CuPdY2 [Fm-3m]
functional: DFT (PBE)
atomic volume: 21.5 Å3/atom

NiNa5S4 [I-42m]
functional: hybrid DFT (HSE06)
calculated VBM–CBM gap: 1.65 eV

ThSbTe [P4/nmm]
functional: DFT (PBE)
atomic volume: 30.2 Å3/atom

Ga2Sr2I [P63/mmc]
functional: DFT (PBEsol)
intrinsic (phonon-limited) resistivity along the easy transport direction at 300 K: 69.53 μΩ-cm
maximum-to-minimum directional resistivity ratio: 5.22
Ziman resistivity ρe-ph at T = 77 K: 19.80 μΩ-cm
temperature coefficient of the phonon-limited resistivity at 300 K: 0.34 % per K
Drude relaxation time at 300 K: 12.2 fs
Drude plasma frequency ωp from PBEsol: 2.05 eV

AgSb [P-6m2]
functional: PBE+D3
lowest zone-centre optic mode frequency (negative when imaginary): 52.88 1/cm

rock-salt MgS [Fm-3m]
functional: r²SCAN, of the electrons alone, at long wavelengths
refractive index n: 2.213
birefringence: 0.000
experiment: refractive index 2.271 (B1, at 589 nm)

Fe6LiGe6 [P6/mmm]
functional: DFT (r2SCAN)
crystallographic density Dx: 7.31 g/cc
decomposition energy (negative if stable): 3 meV/atom
crystal binding energy relative to isolated atoms: 4.16 eV/atom
N(EF): 0.41 per eV per atom
experiment: Fe6LiGe6 (hexagonal, P6/mmm): density 7.21 g/cm³ (directly measured, not X-ray density)

PdCuBiO4 [C2/c]
functional: r²SCAN+rVV10
calculated VBM–CBM gap: 0.00 eV

CuAlTe2 [I-42d]
functional: PET-OMAD-S (machine-learned potential)
VRH shear modulus G: 21.22 GPa
polycrystalline Young's modulus (Hill): 56.56 GPa
elastic stiffness coefficient c11: 73.21 GPa
elastic stiffness coefficient c12: 47.23 GPa
elastic stiffness coefficient c13: 48.00 GPa
elastic stiffness coefficient c33: 73.64 GPa

CoFe3O6 [P-1]
functional: r²SCAN+U
magnetisation μ0M: 0.12 T
E(lowest non-FM order) − E(FM): -261 meV per magnetic atom

BiY2O3Br3 [Pmmn]
functional: r²SCAN+rVV10
net magnetic moment μ: 0.00 μB/atom

Cs2AgYF6 [Fm-3m]
functional: a fit to the RPA's screening (on r²SCAN's bands)
reciprocal screening length: 1.36 Å⁻¹

AlIn2P2Sb [I-4m2]
functional: DFT (PBEsol)
lowest zone-centre optic mode frequency (negative when imaginary): 39.73 1/cm
lattice thermal conductivity (κxx + κyy + κzz)/3 at 300 K: 9.110 W/mK
phonon thermal conductivity perpendicular to the c-axis at 300 K: 11.34 W/mK
phonon thermal conductivity along the c-axis at 300 K: 4.656 W/mK
κl,avg (300 K, no isotope scattering): 9.133 W/mK

AlSc2YN4 [P4/mmm]
functional: MACE-MPA-0 (machine-learned potential)
elastic stiffness coefficient c44: 129.0 GPa
νH: 0.224
polycrystalline P-wave velocity: 8.698 km s⁻¹
polycrystalline shear wave velocity: 5.186 km s⁻¹
θD from elastic constants: 748.2 K

4H-germanium [P63/mmc]
functional: DFT (PBEsol)
lattice parameter a: 4.007 Å
c lattice constant: 13.12 Å
crystallographic density Dx: 5.288 g/cc
⟨dNN⟩: 2.452 Å
experiment: a = 3.99, c = 13.107 Å (4-layer polytype, powder X-ray diffraction refinement); Ge (fcc, Fd-3m): density 5.32 g/cm³ (293 K)

LaLuGeI2, sheet, two layers, turned 180°, I over Ge
functional: PET-OMAD-S+D3(BJ) (machine-learned potential)
interlayer binding energy of the bilayer: 0.418 J m-2

rutile (titanium dioxide), uniaxially strained by -2.4% along [001]
functional: DFT (r2SCAN)
ε(0): 239.1
experiment: unstrained TiO2 (rutile, P42/mnm): static permittivity 100 (298 K)

3R-gallium selenide
functional: DFT (LDA)
lowest zone-centre optic mode frequency (negative when imaginary): 58.81 1/cm

LiRbS [P4/nmm]
functional: DFT (PBEsol)
ΔHf: -1.23 eV/atom

rock-salt CaS [Fm-3m], +1.2% uniaxial strain along [001]
functional: DFT (PBEsol)
crystallographic density Dx: 2.660 g/cc
⟨dNN⟩: 2.811 Å
smallest first-neighbour distance of calcium: 2.811 Å
longest Ca bond length in the first coordination shell: 2.850 Å
average strain perpendicular to the loading direction: -0.168 %
experiment: unstrained CaS (rock salt, Fm-3m): density 2.602 g/cm³ (298 K, X-ray density)

TiBe2C2 [I4/mmm]
functional: DFT (r2SCAN)
atomic volume: 7.5 Å3/atom

AcCaN3 [Cm]
functional: DFT (PBEsol)
ΔHf: -0.86 eV/atom

LiNi6In3Sb3 [P-6m2]
functional: DFT (PBE)
calculated VBM–CBM gap: 0.00 eV

Cu2CoAlO4 [P2/m]
functional: hybrid DFT (HSE06)
calculated VBM–CBM gap: 2.32 eV

VNbF6 [R-3]
functional: r²SCAN+rVV10
crystallographic density Dx: 4.02 g/cc
decomposition energy (negative if stable): 14 meV/atom
crystal binding energy relative to isolated atoms: 5.34 eV/atom

fluorite-type LaH2 [Fm-3m], at 2.5 GPa
functional: DFT (LDA)
electronic DOS in a window of about ±0.2 eV centered on the Fermi energy: 0.306 states/eV per atom
average Fermi velocity: 5.233 10⁵ m/s
direction-averaged Drude plasma frequency: 4.088 eV
bulk resistivity × MFP, directional mean: 16.10 10⁻¹⁶ Ω m²
experiment: LaH2 (Fm-3m): plasma energy 3.88 eV (film, ellipsometry)

tungsten
functional: DFT (PBE)
atomic volume: 16.0 Å3/atom
experiment: volume 15.85 Å³/atom (298 K, diffraction)

Ti2HfN3 [P-3m1]
functional: DFT (r2SCAN)
crystallographic density Dx: 8.55 g/cc
decomposition energy (negative if stable): 37 meV/atom
crystal binding energy relative to isolated atoms: 6.91 eV/atom
N(EF): 0.36 per eV per atom

tellurium dioxide [Pna21]
functional: r²SCAN+rVV10
pressure derivative of the average refractive index (dn/dP): 28.68 10⁻³ per GPa
maximum stress-optic coefficient: 10.17 per TPa
maximum acousto-optical figure of merit n⁶p²/(ρv³) for longitudinal sound waves: 69.9 10⁻¹⁵ s³/kg
maximum Brillouin figure of merit n⁷p²/(ρv): 976 10⁻⁹ m² s/kg

(100) rutile-type tungsten dioxide surface, 9.9-Å-thick slab
functional: DFT (LDA)
WF: 6.21 eV
experiment: WO2 (P21/c): work function 4.95 eV

Cr5F13 [P-1]
functional: r²SCAN+U
ΔHf: -2.90 eV/atom

silica [C2/c]
functional: DFT (PBE)
atomic volume: 13.8 Å3/atom
experiment: volume 12.67 Å³/atom (298 K, diffraction)